When Sr2Y2Cu2O7 (Ima2) is calculated with r²SCAN, the electron DOS effective mass is 2.3 mₑ, the effective density of states in the conduction band at 300 K is 8.9e+19 cm^-3, the gap to the next-higher conduction band in the same spin channel is 0.00 eV, the effective mass of a hole (m*h) is 0.61 mₑ, the mdh* is 2.8 mₑ and the NV (300 K) is 1.2e+20 cm^-3.
When Im-3m Fe(110) on I4/mmm Ca2ZnN2(001) is calculated with r²SCAN+rVV10 with HSE06 band edges (remark: this method failed a lab check: a barrier's change between two metals on one substrate), the Schottky barrier height for electrons is 1.25 eV and the Schottky barrier height for holes is 0.35 eV.
When tetragonal LaInOSe2 (No. 129) is calculated with r²SCAN, the E_form is -2.0 eV/atom.
When tetragonal ordered Ta0.25Nb0.75Mn (No. 123) is calculated with r²SCAN, the reflectance at a wavelength of 450 nm is 62 %, the reflectance at a wavelength of 550 nm is 63 %, the reflectance at a wavelength of 633 nm is 62 % and the reflectance at a wavelength of 650 nm is 61 %.
We ran r²SCAN+rVV10 on triclinic C10H14Cl2CoN2O2 (No. 2) and found that its Pugh's ductility index (B/G) is 2.12, its vl is 4.28 km/s, its transverse wave speed cT is 2.30 km/s, its mean sound velocity vm is 2.57 km/s, its Debye temperature θD is 360 K and its glass limit of κ_lat is 1.1 W/(m·K).
When a (001) slab of monoclinic SrP2 (No. 14) (8.9 Å slab) is calculated with PBEsol (remark: doubtful: the cells may differ in a second way, such as a distortion that only some of them made, so their differences needn't come from the stated change), the conduction band minimum below the vacuum level is 3.2 eV.
When rhombohedral Ag2CdSnBr6 (No. 146) is calculated with r²SCAN, the E_form is -0.8 eV/atom.
We ran r²SCAN on ScCoNi2C (P4/mmm) and found that its free-carrier plasma energy without interband screening is 2.94 eV, its ħω of the lowest plasmon is 10.63 eV, its opaque-surface solar absorptance α_sol is 52 %, its visible transmittance T_vis at a film thickness of 10 nm is 30 %, its energy width ΔE of the hyperbolic window is 0.00 eV and its average interband contribution to Im(ε) in the 800–2500 nm range is 22.
Experimentally, ScAg (Pm-3m) has a formation enthalpy of -52.5 kJ/mol. We ran optB88-vdW on B2 ScAg (No. 221) and found that its E_form is -0.3 eV/atom.
We ran PBEsol on monoclinic Zn2HgSbI3 (No. 6) and found that its V/N is 37 Å3/atom.
When tetragonal BaPd4P2 (No. 136) is calculated with r²SCAN, the intraband plasma frequency is 3.78 eV, the rms electron group velocity at EF is 4.45 ×10⁵ m/s, the ρ0 × λ is 16.4 ×10⁻¹⁶ Ω m², the min. plasma freq. is 3.46 eV, the maximum plasma energy ħω_p is 4.34 eV and the resistivity–mean free path product along the best axis is 14.8 ×10⁻¹⁶ Ω m².
We ran r²SCAN on tetragonal IrGa3 (No. 136) and found that its electron DOS effective mass is 0.73 mₑ, its effective density of states in the conduction band at 300 K is 1.6e+19 cm^-3, its CB1–CB2 separation is 0.00 eV, its effective mass of a hole (m*h) is 0.79 mₑ, its mdh* is 3.1 mₑ and its NV (300 K) is 1.4e+20 cm^-3.